First-principles data

Within DFT (r2SCAN), BaSrCr2O8 [R-3, rhombohedral] is found to have a highest longitudinal-optic (LO) polar mode frequency of 984 cm^-1. Within DFT (r2SCAN), Ni5Zn4Al [P4/mmm, tetragonal] is found to have an electric field gradient (EFG) Vzz at aluminum nuclei of -0.29 ×10²¹ V/m², an electric field gradient asymmetry η at the aluminum nucleus of 0.00, a magnitude of CQ(Al) of 1.01 MHz and an Al NQR frequency ν_NQR (highest line) of 0.303 MHz. In3Ga5N8 [P3m1, trigonal] was studied in PET-OMat-S (machine-learned potential), where its ΔEf equals -0.24 eV atom⁻¹. As measured, SrV2O6 (Pnma) has a volume of 12.49 Å³/atom (diffraction). SrV2O6 (strontium metavanadate) [C2/m, monoclinic] was studied in DFT (r2SCAN), where its cell volume per atom equals 15.3 Å^3/atom.